Experimental results

- Cu3Mo2H2O10 (P21/c, Z = 2, diffraction): volume of the conventional unit cell (experimental) 420 Å³
- LiZnGe (P-6m2, Z = 3, diffraction): volume of the conventional unit cell (experimental) 148 Å³
- LaSi2Ag2 (I4/mmm, Z = 2, diffraction): volume of the conventional unit cell (experimental) 196 Å³
- ScV2Ga4 (I4/mmm, 14 atoms per cell, experimental value quoted from Grin et al.): volume of the conventional unit cell (experimental) 216 Å³
- LaF3 (P63cm, Z = 6, diffraction): volume of the conventional unit cell (experimental) 327 Å³
- C8H8Cl2O4S (P-1, Z = 2, 296 K, diffraction): volume of the conventional unit cell (experimental) 549 Å³
- Y (α, hcp, P63/mmc, 2 atoms per cell): volume of the conventional unit cell (experimental) 66 Å³
- B4C (rhombohedral, R-3m, hexagonal axes, Z = 9): volume of the conventional unit cell (experimental) 328 Å³
- Al2O3 (corundum, R-3c, Z = 6, hexagonal axes): volume of the conventional unit cell (experimental) 253 Å³
- MoC (γ', TiAs type, P63/mmc, 8 atoms per cell, 298 K): volume of the conventional unit cell (experimental) 82 Å³
- SrAgBi (P63/mmc, 6 atoms per cell): volume of the conventional unit cell (experimental) 175 Å³
- EuCd2As2 (trigonal CaAl2Si2-type, P-3m1, 5 atoms per cell, single crystal, 300 K, single-crystal X-ray diffraction): volume of the conventional unit cell (experimental) 125 Å³
- ZnS (P63mc, Z = 8, diffraction): volume of the conventional unit cell (experimental) 315 Å³
- TmN (Fm-3m, Z = 4, diffraction): volume of the conventional unit cell (experimental) 111 Å³
- K3ZrH2SO5F5 (P21/c, Z = 4, diffraction): volume of the conventional unit cell (experimental) 987 Å³
- HfGa2 (I41/amd, 24 atoms per cell, polycrystal, X-ray powder diffraction): volume of the conventional unit cell (experimental) 415 Å³